Q: What does r2SCAN+rVV10 give for Ga8Al8GeSi3Sb8Te4 [P222]?
A: The atomic volume is 27.4 Å3/atom.

Q: What does HSE06 give for Cu2ZnCdGa2S6 [P1] ((001) in-plane biaxial strain of -2.4%)?
A: The calculated band gap Eg is 1.68 eV.

Task: estimate the r2SCAN result for ZnMn2Se4 [Fd-3m].
Answer: atomic volume 21.6 Å3/atom

Q: What does r2SCAN give for molybdenum mononitride (MoN) [P6_3/mmc] ((11-20) in-plane biaxial strain of +1.2%)?
A: The atomic volume is 10.2 Å3/atom.
In the lab, unstrained MoN (P63mc) shows a volume of 10.01 Å³/atom (diffraction).

Task: estimate the HSE06 result for VMoTe4 [P-6m2].
Answer: calculated band gap Eg 0.47 eV

Q: What does r2SCAN give for Fe7Co [Im-3m]?
A: The g(EF) is 0.74 per eV per atom.

Q: What does PBEsol give for CdZn7S8 [P3m1] (remark: without LO-TO splitting)?
A: The highest phonon wavenumber at q = 0 (without LO–TO splitting) is 346 cm-1.

Q: What does r2SCAN give for Sc4SbN3 [P63/mmc] (at 600 K)?
A: The ω at 50% κph accumulation is 123 cm-1 and the ω at 90% κph accumulation is 269 cm-1.